Computed values

At the HSE level, TlAlO2 in Fd-3m, #227 shows a mean atomic volume of 16.1 Å³ per atom. In experiments on TlAlO2 (R-3m), the volume is 14.90 Å³/atom (diffraction).

At the r2SCAN+U level, NiFe2TcO6 in R32, #155 shows a heat of formation of -1.61 eV atom⁻¹.